Sr4Pd4O11 (Pm); r²SCAN; pressure derivative of the band gap: 17.1 meV/GPa; calculated ∂Eg/∂(ln V): -2.29 eV; calculated logarithmic volume derivative of the minimum direct bandgap: -1.52 eV; bulk modulus of elasticity: 134 GPa
Tb2Cu(SO4)2(OH)4 (P2_1/c); r²SCAN (remark: 4f levels left out; 4f moments left out); pressure derivative of the band gap: 0.9 meV/GPa; calculated ∂Eg/∂(ln V): -0.07 eV; calculated logarithmic volume derivative of the minimum direct bandgap: -0.01 eV; logarithmic volume derivative of the magnetic moment: 0.03; bulk modulus of elasticity: 78.9 GPa
Rb2CeAg2Se4 (C2/m); r²SCAN+rVV10; pressure derivative of the band gap: 18.0 meV/GPa; calculated ∂Eg/∂(ln V): -0.63 eV; calculated logarithmic volume derivative of the minimum direct bandgap: -0.64 eV; bulk modulus of elasticity: 35.2 GPa
cesium telluride (Pnma); r²SCAN+rVV10; pressure derivative of the band gap: 59.9 meV/GPa; calculated ∂Eg/∂(ln V): -0.37 eV; calculated logarithmic volume derivative of the minimum direct bandgap: -0.37 eV; bulk modulus of elasticity: 6.2 GPa
Sr4Nb2O9 (P-1); r²SCAN; pressure derivative of the band gap: -20.4 meV/GPa; calculated ∂Eg/∂(ln V): 2.37 eV; bulk modulus of elasticity: 116 GPa
La2GeB2O8 (Pbcn); r²SCAN; pressure derivative of the band gap: 22.1 meV/GPa; calculated ∂Eg/∂(ln V): -2.87 eV; calculated logarithmic volume derivative of the minimum direct bandgap: -2.98 eV; bulk modulus of elasticity: 130 GPa
BiSeI (Pnma); r²SCAN+rVV10; pressure derivative of the band gap: -29.3 meV/GPa; calculated ∂Eg/∂(ln V): 0.58 eV; calculated logarithmic volume derivative of the minimum direct bandgap: 0.50 eV; bulk modulus of elasticity: 19.9 GPa
MgSc2MoO6 (P1); r²SCAN+U; pressure derivative of the band gap: -3.8 meV/GPa; calculated ∂Eg/∂(ln V): 0.65 eV; calculated logarithmic volume derivative of the minimum direct bandgap: 0.70 eV; logarithmic volume derivative of the magnetic moment: 0.16; bulk modulus of elasticity: 173 GPa
AgIn5Te8 (C2); r²SCAN+rVV10; pressure derivative of the band gap: 11.3 meV/GPa; calculated ∂Eg/∂(ln V): -0.32 eV; calculated logarithmic volume derivative of the minimum direct bandgap: -0.32 eV; bulk modulus of elasticity: 28.6 GPa
BaAlGeH (P3m1); r²SCAN; pressure derivative of the band gap: 7.4 meV/GPa; calculated ∂Eg/∂(ln V): -0.36 eV; calculated logarithmic volume derivative of the minimum direct bandgap: -0.96 eV; bulk modulus of elasticity: 48.9 GPa
GeTa2O6 (Cc); r²SCAN; pressure derivative of the band gap: -3.0 meV/GPa; calculated ∂Eg/∂(ln V): 0.36 eV; calculated logarithmic volume derivative of the minimum direct bandgap: 0.36 eV; bulk modulus of elasticity: 122 GPa
CrVAsO6 (P4_2nm); r²SCAN+U; pressure derivative of the band gap: -3.5 meV/GPa; calculated ∂Eg/∂(ln V): 0.87 eV; calculated logarithmic volume derivative of the minimum direct bandgap: 0.87 eV; logarithmic volume derivative of the magnetic moment: 0.29; bulk modulus of elasticity: 248 GPa
forsterite (Mg2SiO4) (Pnma); r²SCAN; pressure derivative of the band gap: 51.8 meV/GPa; calculated ∂Eg/∂(ln V): -6.72 eV; calculated logarithmic volume derivative of the minimum direct bandgap: -6.72 eV; bulk modulus of elasticity: 130 GPa; vs measured: bulk modulus = 129 GPa
ZnAlF5·2H2O (Imma); r²SCAN; pressure derivative of the band gap: 28.6 meV/GPa; calculated ∂Eg/∂(ln V): -2.06 eV; calculated logarithmic volume derivative of the minimum direct bandgap: -3.04 eV; bulk modulus of elasticity: 71.9 GPa
CdSeO4·H2O (P2_1/c); r²SCAN; pressure derivative of the band gap: 66.4 meV/GPa; calculated ∂Eg/∂(ln V): -2.11 eV; calculated logarithmic volume derivative of the minimum direct bandgap: -2.11 eV; bulk modulus of elasticity: 31.8 GPa
Sc2GaF9 (P-3m1); r²SCAN; pressure derivative of the band gap: 62.2 meV/GPa; calculated ∂Eg/∂(ln V): -6.65 eV; calculated logarithmic volume derivative of the minimum direct bandgap: -6.70 eV; bulk modulus of elasticity: 107 GPa
magnesium aluminate (R3m); r²SCAN; pressure derivative of the band gap: 42.2 meV/GPa; calculated ∂Eg/∂(ln V): -8.43 eV; calculated logarithmic volume derivative of the minimum direct bandgap: -8.39 eV; bulk modulus of elasticity: 200 GPa; vs measured: MgAl2O4 (spinel, Fd-3m): bulk modulus = 197 GPa (adiabatic)
BiScS3 (R3c); r²SCAN; pressure derivative of the band gap: -3.4 meV/GPa; calculated ∂Eg/∂(ln V): 0.21 eV; calculated logarithmic volume derivative of the minimum direct bandgap: 0.22 eV; bulk modulus of elasticity: 62.4 GPa
GeVO4 (Cmmm); r²SCAN+U; pressure derivative of the band gap: 1.4 meV/GPa; calculated ∂Eg/∂(ln V): -0.36 eV; calculated logarithmic volume derivative of the minimum direct bandgap: -0.38 eV; logarithmic volume derivative of the magnetic moment: 0.38; bulk modulus of elasticity: 261 GPa
NaNbS6 (Cc); r²SCAN; pressure derivative of the band gap: -17.0 meV/GPa; calculated ∂Eg/∂(ln V): 0.38 eV; calculated logarithmic volume derivative of the minimum direct bandgap: -0.04 eV; bulk modulus of elasticity: 22.2 GPa
Ba2ZnP2 (Ibam); r²SCAN+rVV10; pressure derivative of the band gap: -62.2 meV/GPa; calculated ∂Eg/∂(ln V): 2.90 eV; calculated logarithmic volume derivative of the minimum direct bandgap: 2.34 eV; bulk modulus of elasticity: 46.7 GPa
Na3RuH7 (P42/mnm); r²SCAN; pressure derivative of the band gap: 27.0 meV/GPa; calculated ∂Eg/∂(ln V): -0.83 eV; calculated logarithmic volume derivative of the minimum direct bandgap: -0.85 eV; bulk modulus of elasticity: 30.8 GPa
titanium(III) oxide (Immm); r²SCAN+U; pressure derivative of the band gap: -23.1 meV/GPa; calculated ∂Eg/∂(ln V): 4.23 eV; calculated logarithmic volume derivative of the minimum direct bandgap: 3.97 eV; logarithmic volume derivative of the magnetic moment: 0.68; bulk modulus of elasticity: 183 GPa; vs measured: Ti2O3 (R-3c): bulk modulus = 206 GPa (powder, synchrotron X-ray diffraction in a diamond anvil cell)
silicon tetrachloride (P2_1/c); r²SCAN+rVV10; pressure derivative of the band gap: 10.7 meV/GPa; calculated ∂Eg/∂(ln V): -0.08 eV; calculated logarithmic volume derivative of the minimum direct bandgap: -0.20 eV; bulk modulus of elasticity: 7.8 GPa
Sr2Mg(BO3)2 (R-3m); r²SCAN; pressure derivative of the band gap: 65.8 meV/GPa; calculated ∂Eg/∂(ln V): -6.77 eV; calculated logarithmic volume derivative of the minimum direct bandgap: -6.77 eV; bulk modulus of elasticity: 103 GPa
CaGe2NbO7 (C2); r²SCAN; pressure derivative of the band gap: -5.3 meV/GPa; calculated ∂Eg/∂(ln V): 0.69 eV; calculated logarithmic volume derivative of the minimum direct bandgap: -0.01 eV; logarithmic volume derivative of the magnetic moment: 0.09; bulk modulus of elasticity: 129 GPa
Ba3FeO5 (Pnma); r²SCAN+U; pressure derivative of the band gap: -32.6 meV/GPa; calculated ∂Eg/∂(ln V): 2.12 eV; calculated logarithmic volume derivative of the minimum direct bandgap: 1.97 eV; logarithmic volume derivative of the magnetic moment: 0.04; bulk modulus of elasticity: 65.0 GPa
CaB2C6 (Fmm2); r²SCAN; pressure derivative of the band gap: -4.4 meV/GPa; calculated ∂Eg/∂(ln V): 0.43 eV; calculated logarithmic volume derivative of the minimum direct bandgap: 0.43 eV; bulk modulus of elasticity: 97.2 GPa
GdVO3 (Pc); r²SCAN+U; pressure derivative of the band gap: -29.8 meV/GPa; calculated ∂Eg/∂(ln V): 3.96 eV; calculated logarithmic volume derivative of the minimum direct bandgap: 4.00 eV; logarithmic volume derivative of the magnetic moment: 0.12; bulk modulus of elasticity: 133 GPa
indium monoselenide (Pnnm); r²SCAN+rVV10; pressure derivative of the band gap: -273 meV/GPa; calculated ∂Eg/∂(ln V): 6.61 eV; calculated logarithmic volume derivative of the minimum direct bandgap: 1.60 eV; bulk modulus of elasticity: 24.2 GPa; vs measured: InSe (3-layer polytype, R3m): bulk modulus = 35 GPa (ultrasonic measurement)
Sr2GaIrO6 (P2_1/c); r²SCAN; pressure derivative of the band gap: -8.7 meV/GPa; calculated ∂Eg/∂(ln V): 1.54 eV; calculated logarithmic volume derivative of the minimum direct bandgap: 1.20 eV; logarithmic volume derivative of the magnetic moment: 0.29; bulk modulus of elasticity: 176 GPa
AgAlP2S6 (C2); r²SCAN+rVV10; pressure derivative of the band gap: 0.9 meV/GPa; calculated ∂Eg/∂(ln V): -0.03 eV; calculated logarithmic volume derivative of the minimum direct bandgap: -1.03 eV; bulk modulus of elasticity: 27.6 GPa